When Fm-3m CaF2(111) on Cmcm BaZnOS(001) is calculated with r2SCAN+rVV10, the work of separation is 0.318 J/m², the shortest distance across is 2.52 Å and the interface dipole is -0.593 eV.
When Ni4Pt4Cu in I4/mmm is calculated with r²SCAN, the volume is 13.1 Å³ per atom.
We ran r2SCAN and r2SCAN+rVV10 on SnS in Cmc2_1 (remark: signs depend on the cell's orientation) and found that its ions' part of the Pockels coefficient (r33) is -11.7 pm/V, its ions' part of the Pockels coefficient (r13) is -9.34 pm/V, its ions' part of the Pockels coefficient (r51) is -7.82 pm/V, its ions' part of the Pockels coefficient (r23) is 6.47 pm/V and its ions' part of the Pockels coefficient (r42) is 2.24 pm/V.
When the (01-12) surface plane of Cs3Tl2Cl9 in R-3c (outermost layer a half layer of CsCl, subsurface 2 Cl, from the bulk band edges) is calculated with r2SCAN+rVV10, the surface electron affinity is 4.74 eV.
We ran HSE on the (V_O + V_Hf) complex in ordered Hf0.5Zr0.5O2 in Pc (an ordered alloy) (remark: v_Hf–v_O(-4) may not be converged; v_Hf can rearrange into a lower defect) and found that its binding energy (positive if they attract) (v_Hf(-4) + v_O(0) → v_Hf–v_O(-4)) is 0.27 eV.
When Ba2YInO5 in Cmc2_1 is calculated with r²SCAN, the mean phonon frequency (Ba) is 107 cm-1, the mean phonon frequency (Y) is 184 cm-1, the mean phonon frequency (In) is 162 cm-1 and the mean phonon frequency (O) is 347 cm-1.
We ran PBEsol + spin-orbit coupling on Hf3Ge2 in P4/mbm and found that its resistivity at 300 K is 41.0 μΩ cm. In experiments on it, the resistivity is 110 μΩ cm (polycrystal, 293 K, four-probe).
When RuOClF in Imm2 is calculated with HSE, the computed least direct gap is 2.27 eV.